Computed values

According to r²SCAN, IrCu2O5 (20-1) (space group C2/c, No. 15) (outermost layer 1.5 O (out of 2 O), subsurface O and Cu and, on the other side, outermost layer 0.5 O (out of 2 O), subsurface O and O) has a mean surface energy γ of 0.92 J/m² and an average of the principal surface stresses (mean of both faces, tension positive) of -0.1 N/m. According to r2SCAN+rVV10 with HSE06 band edges, a Sb atom occupying a Te lattice site in NaKTe (space group Pnma, No. 62) (optimal growth conditions for forming the defect) has a formation energy (EF = Eg/2) of 0.72 eV. At the r2SCAN+rVV10 level, CdSiAsP (001) (space group Cc, No. 9) shows a specific surface energy of 0.8 J/m². At the r2SCAN+rVV10 level, PuK8O6 (space group R-3, No. 148) shows a 3p orbital population per K atom (occupied states) of 5.9, a K 3p-band center vs. EF (occupied states) of -15.01 eV, a 6d orbital population per Pu atom (occupied states) of 1.6, a Pu 6d-band center vs. EF (occupied states) of -4.20 eV, a 5f orbital population per Pu atom (occupied states) of 4.7 and a Pu 5f-band center vs. EF (occupied states) of -2.82 eV. According to HSE, InCo2Y2 (space group Immm, No. 71) (remark: doubtful: the run may have ended in a false, metastable or unconverged electronic or spin state) has a lowest zone-center optical phonon frequency (negative if imaginary) of -361.9 cm^-1. According to r2SCAN+rVV10, C19H12CoN4O4 (space group Cc, No. 9) has an enthalpy of formation of -0.2 eV/atom. At the r2SCAN+rVV10 level, Na4HgAs2 (space group R-3m) (remark: without LO-TO splitting) shows a top zone-centre optical mode of 235 cm^-1. According to r²SCAN, Ga4BaO7 (space group Pmn2_1, No. 31) (calculated at 300 K) has a lattice contribution to the thermal conductivity parallel to a of 1.2 W/mK, a κph ∥ b of 1.4 W/mK and a LTC along the c-axis of 1.6 W/mK. According to r2SCAN+rVV10 with HSE06 band edges, S at a substitutional site in black P (space group Cmce, No. 64) has an ε(0/+1) − Ev of 0.01 eV, an Ec − ε(0/+1) of 0.40 eV, an ε(-1/0) − Ev of 0.40 eV and an Ec − ε(-1/0) of 0.01 eV. Measurements on PaBr4 (I41/amd) find a formation enthalpy of -824 kJ/mol (298 K). According to r2SCAN+rVV10, PaBr4 (space group I4_1/amd, No. 141) has an enthalpy of formation of -1.7 eV/atom. According to HSE, CrBaN3 (space group Cmcm, No. 63) has a computed Eg (one spin channel) of 1.37 eV. According to r²SCAN, Ga6TcGd2 (space group Fm-3m, No. 225) has an average Bader charge of Gd of 1.51 e, an average Bader charge of Tc of -0.41 e and an average Bader charge of Ga of -0.43 e. At the HSE level, Sb2AlNAs2 (space group P-3m1, No. 164) shows a density of states N(E) averaged over approximately EF ± 0.2 eV of 0.195 states/eV per atom. At the r2SCAN+rVV10 level, a-Si–Ca–O–N (34.3 at.% Si, 5.1 at.% Ca, 34.6 at.% O and 26.1 at.% N) (remark: a learned potential made the glass) shows a density ρ of 2.72 g/cm3. According to r2SCAN+D3(BJ), LuBrI2 (space group P2_1/m, No. 11) (keeping the LaBrI2 lattice) has an ε(0) of 18. At the r²SCAN level, NbLiO2 (space group P6_3/mmc, No. 194) ((10-10) biaxial strain, ε = +1%) shows a lowest zone-center optical phonon frequency (negative if imaginary) of 65.58 cm^-1, a mean electronic dielectric constant ε∞ of 8.250 and a long-wavelength refractive index n∞ averaged over polarisation directions of 2.872. According to r2SCAN+rVV10, ZrZn3S5 (space group Pmn2_1, No. 31) (ISPIN = 1) has an enthalpy of formation of -1.2 eV/atom. According to r²SCAN, PrFe2Ge2 (space group I4/mmm) has a free-carrier plasma energy without interband screening of 3.88 eV, a minimum principal-axis bare plasma energy ħω_p,min of 3.69 eV, a lowest plasmon energy ħω_pl of 15.75 eV, a solar absorptance at zero transmittance of 48 %, a visible light transmittance of a 10 nm film of 32 % and a hyperbolic bandwidth of 0.00 eV. At the GGA-PBEsol level, Co5Ga (space group C2/m) shows a current-weighted MFP at room temperature of 25 nm and a current polarization (j_maj − j_min)/(j_maj + j_min) of 90 %. At the rev-vdW-DF2 level, SnC6Si (space group Amm2) (+1% uniaxial strain along [010]) shows an average volume per atom of 16 A^3/atom. At the r²SCAN level, GaBaGeH (space group P3m1, No. 156) shows an E_hull of 0.0 meV atom⁻¹, a cohesion energy of 3.39 eV/atom and a density ρ of 5.48 g/cm3. According to r2SCAN+rVV10, CrCoS2 (space group P-4m2, No. 115) has a reflectance (λ = 450 nm) of 39 %, a reflectance (λ = 550 nm) of 33 %, a reflectance (λ = 633 nm) of 32 % and a reflectance (λ = 650 nm) of 33 %. According to a hybrid's calculation of manganese's light (HSE06 ΔSCF on r2SCAN+U's structure, scaled to measurement), SnZnLa2O6 (space group P2_1/c, No. 14) has a Mn²⁺ photoluminescence (PL) energy of 1.776 eV. According to r²SCAN, Mo5Nb (space group C2/m, No. 12) has a color coordinate L* of 82, a CIELAB a* (+ red, − green) of 0.00, a CIELAB yellow-blue coordinate b* of -1 and a CIELAB chroma C* of 1.